DFT results

Zn2BeO3 (space group Imm2), N on O's site, site 4d at 0 0.15 0.21
functional: r²SCAN with HSE06 band edges
emission width at 300 K (hole capture at charge -1): 0.53 eV

FeBi₂TiO₆ (space group R3̄), (0001)-plane biaxial strain: -1.5%
functional: DFT (PBEsol)
net moment: 0.40 μB per atom

Ba3PtAs4 (space group Immm)
functional: r²SCAN+rVV10
interband ε2 (3 eV): 13
interband ε2 (5 eV): 6.8

PdGd₂BaO₅ (space group P4/mbm)
functional: HSE06 hybrid DFT
calculated least direct gap: 4.08 eV

Al₂Pt₉Mg (space group P4/mmm)
functional: HSE06 hybrid DFT
density of states within about 0.4 eV of the Fermi level: 0.521 states/eV per atom

potassium hexafluorobismuthate(V) (KBiF₆) (space group P4₂/mcm)
functional: r2SCAN meta-GGA
hole mass (in the ab plane): 26 m_e
hole mass (along c): 8.4 m_e

Hf4NiPt (space group I422)
functional: r2SCAN meta-GGA
quadrupole coupling size (Ni): 2.69 MHz
highest NQR line (Ni): 1.34 MHz

Ti4VMn5 (space group P4/mmm)
functional: r2SCAN meta-GGA
absorption of a small sphere in water (400 to 700 nm): 11 μm²/μm³
absorption of a small sphere in water (700 to 1350 nm): 6.1 μm²/μm³

TiP-type ZrAs (space group P63/mmc), at 10 GPa
functional: DFT (PBEsol)
resistivity from phonons at 300 K (in the basal plane): 22.51 μΩ cm
resistivity from phonons at 300 K (along c): 31.11 μΩ cm
electron-phonon coupling constant λ: 0.191
electrons' mean free path at 300 K: 11.76 nm
observed: ZrAs (P63/mmc) at ambient pressure: resistivity 393 μΩ cm (powder, 300 K, four-lead)

ordered ZnSe₀.₄Te₀.₆ (space group I4̄m2)
functional: r2SCAN meta-GGA
density: 5.511 g/cm³
mean distance to the nearest neighbour: 2.558 Å
lattice constant a: 4.210 Å
lattice constant c: 29.50 Å
mean distance from the Zn site to its 4 nearest neighbours: 2.572 Å

CuCeRaS₃ (space group Cmcm)
functional: r²SCAN+rVV10
energy above hull: 0.0 meV/atom
cohesive energy: 5.16 eV/atom
density: 5.78 g/cm³
formation energy with spin-orbit coupling: -1.924 eV/atom

TaMo (space group P4/nmm), (212) surface
functional: r2SCAN meta-GGA
surface energy: 3.20 J/m²

CrTl₃Sb₂Te₆ (space group C2/m)
functional: r²SCAN+rVV10
mean Bader basin volume (Tl): 31.5 Å³
mean Bader basin volume (Cr): 12.9 Å³
mean Bader basin volume (Sb): 25.3 Å³
mean Bader basin volume (Te): 36.9 Å³

Ga2AlSb3 (space group I-4m2)
functional: r2SCAN meta-GGA
powder d: 165 pm/V
largest d with pump and harmonic polarised alike: 226 pm/V
Miller ratio: 0.092 pm/V

SnBiAgS₄ (space group Imma)
functional: r²SCAN+rVV10
remark: has imaginary modes
most imaginary phonon frequency: -15 cm-1
highest phonon frequency: 322 cm-1

NbTiSb (space group I4mm)
functional: HSE06 hybrid DFT
volume: 18.3 Å³ per atom